DFT results

Formula & Space group & System & Theory & Remark & Result & experiment \\
\hline
AlHf2Rh6Sc3 & Immm & - & r²SCAN & - & lowest optical phonon at the zone centre (negative if imaginary) 87.36 cm⁻¹ & - \\
AgCoO2(10-10) (P63/mmc)/AgAlO2(10-10) (P63/mmc) heterostructure & - & - & r2SCAN+rVV10 with HSE06 band edges & - & valence offset (film less substrate) 0.00 eV; conduction offset (film less substrate) -0.08 eV & - \\
Pt6SbSc & P4/mmm & - & r²SCAN & - & resistivity times mean free path along worst axis 29.1 ×10⁻¹⁶ Ω m² & - \\
Ag2BaCaZn2 & P-3m1 & - & r²SCAN & - & states at the Fermi level per eV per atom of its element (Ba 5d) 0.98; states at the Fermi level per eV per atom of its element (Ca 3d) 0.56; states at the Fermi level per eV per atom of its element (Ag 4d) 0.029; states at the Fermi level per eV per atom of its element (Zn 3d) 0.004 & - \\
FeMnPtTi & F-43m & +1.5% (001) biaxial strain & r²SCAN & doubtful & magnetic moment 1.27 μB/atom & - \\
Li4O5Se & C2/c & (110) slab, outermost layer Li, subsurface O, from the bulk band edges & HSE06 & - & surface electron affinity 2.07 eV & - \\
GeSi64 & P-43m & at T = 600 K & r²SCAN & - & frequency below which heat is carried in 100 nm grains (50%) 151 cm-1; frequency below which heat is carried in 100 nm grains (90%) 299 cm-1 & - \\
BaO7Si2Zn2 & Cmcm & antisite zinc on the barium sublattice (Zn_Ba), under the most favorable growth conditions for the defect & r2SCAN with HSE06 band edges & - & formation energy with Fermi level at valence band top (charge +1) 0.64 eV; formation energy with Fermi level at valence band top (charge 0) 1.68 eV; formation energy with Fermi level at valence band top (charge -1) 6.30 eV; formation energy with Fermi level at valence band top (charge -2) 11.05 eV & - \\
Ga5MgPt & P4/mmm & - & r²SCAN & - & wavelength (dip in reflectance) 550 nm; reflectance (dip in reflectance) 69 % & - \\
Mn2O7Zn3 & Cmc21 & - & r2SCAN+U & - & mean Bader basin volume (Zn) 8.8 Å³; mean Bader basin volume (Mn) 6.7 Å³; mean Bader basin volume (O) 10.7 Å³ & - \\
Co3Fe3Ni5Pd & Pmm2 & - & PET-OMat-S (machine-learned potential) & - & shear modulus (Hill average) 87.26 GPa; Young's modulus (Hill average) 221.9 GPa; Poisson's ratio (Hill average) 0.272; longitudinal speed of sound in a polycrystal 5.559 km/s; transverse speed of sound in a polycrystal 3.113 km/s; elastic Debye temperature 457.9 K & - \\
ClHIPa & R3m & - & HSE06 & - & calculated band gap 0.28 eV & - \\
Ag2La5Ru2 & Cmce & 99Ru Mössbauer spectroscopy & r²SCAN & - & isomer shift against Ru metal (Ru) 0.14 mm/s; quadrupole coupling (Ru) 0.24 mm/s; field gradient Vzz (Ru) 3.05 ×10²¹ V/m²; field gradient's asymmetry (Ru) 0.95 & - \\
GaIn4La5 & P4/mmm & - & r²SCAN & - & unscreened plasma energy of free electrons 3.04 eV; least unscreened plasma energy over polarisations 2.73 eV; lowest plasmon 11.72 eV; plasmonic quality −ε1/ε2 at 633 nm 0.10; sunlight absorbed by an opaque piece 38 %; daylight through a 10 nm film 20 % & - \\
Y3Ge5 on 4H-SiC(000-1) & - & - & r2SCAN with HSE06 band edges & this method failed its lab check & electron barrier 2.18 eV; hole barrier 0.95 eV & - \\
Ag2S3SeSiSr & P1 & - & r²SCAN & - & electron Frohlich coupling 1.25; electron polaron binding 28 meV; electron polaron mass 0.34 m_e; hole Frohlich coupling 1.54; hole polaron binding 35 meV; hole polaron mass 0.55 m_e & - \\
Sc5Hf3 & Pmm2 & - & r²SCAN & - & electrons outside the atoms per formula unit 0.50 & - \\
Mg2O8Ti3 & P63mc & - & r²SCAN & - & mean electronic permittivity 4.59 & - \\
Pt(110) (Fm-3m)/HfGeTe4(010) (Cmc21) junction & - & - & r2SCAN+rVV10 & - & shortest distance across 2.58 Å; interface dipole 1.13 eV & - \\
GeLi2O6Te & R3 & - & r²SCAN & - & hole mass (in the ab plane) 7.6 m_e; hole mass (along c) 4.4 m_e & - \\
Ni3Zn4 & P63/m & - & r²SCAN & - & shear modulus 59.1 GPa; Young's modulus 157 GPa; Poisson ratio 0.33; density 8.69 g/cm³; hydrostatic bulk modulus 151 GPa; universal anisotropy index 0.22 & - \\
LiRuO3 & P21/m & - & r²SCAN & - & calculated band gap 0.00 eV & - \\
sodium orthoniobate & C2/m & at T = 300 K & r²SCAN & - & frequency below which heat is carried (50%) 64 cm-1; frequency below which heat is carried (90%) 241 cm-1 & - \\
P4SSe3Y8 & R-3m & - & r²SCAN & - & plasma frequency 4.35 eV; rms Fermi velocity 7.11 ×10⁵ m/s; resistivity times mean free path 19.3 ×10⁻¹⁶ Ω m²; lowest plasma frequency 3.68 eV; highest plasma frequency 4.65 eV; resistivity times mean free path along best axis 17.0 ×10⁻¹⁶ Ω m² & - \\
MgHgSi2As4 & I-4 & - & r²SCAN & - & electronic permittivity by r2SCAN 11.44 & - \\
AgInSn2 & P4/mmm & - & r²SCAN & - & lattice constant a 3.303 Å; lattice constant c 8.928 Å; density 7.845 g/cm³; mean distance to the nearest neighbour 3.118 Å & - \\
LaPd2Ag & Pmmn & - & r²SCAN & - & absorption of a small sphere in water (400 to 700 nm) 17 μm²/μm³; absorption of a small sphere in water (700 to 1350 nm) 7.0 μm²/μm³ & - \\
NiRhTaZn & F-43m & - & r²SCAN & - & absorption of a small sphere in water (400 to 700 nm) 9.6 μm²/μm³; absorption of a small sphere in water (700 to 1350 nm) 5.6 μm²/μm³ & - \\
B16Co5 & Pmma & at T = 300 K & r²SCAN & metallic, and in good metals electrons carry most of the heat; the lattice part leaves out scattering by electrons, so may be too high & lattice thermal conductivity within one 100 nm grain (a) 6.0 W/(m K); lattice thermal conductivity within one 100 nm grain (b) 13 W/(m K); lattice thermal conductivity within one 100 nm grain (c) 8.6 W/(m K) & - \\
BWO & P321 & - & r²SCAN & - & density 8.89 g/cm³; energy above competing phases 59 meV/atom; cohesive energy 5.07 eV/atom & Bi2WO6 (Pca21): density 9.5 g/cm³ \\
ZnZr & Pm-3m & - & r²SCAN & - & volume 18.4 Å³/atom & volume 18.56 Å³/atom (diffraction) \\
CsF5Ru & C2/c & - & r²SCAN & - & electron mass (along c) 23 m_e & - \\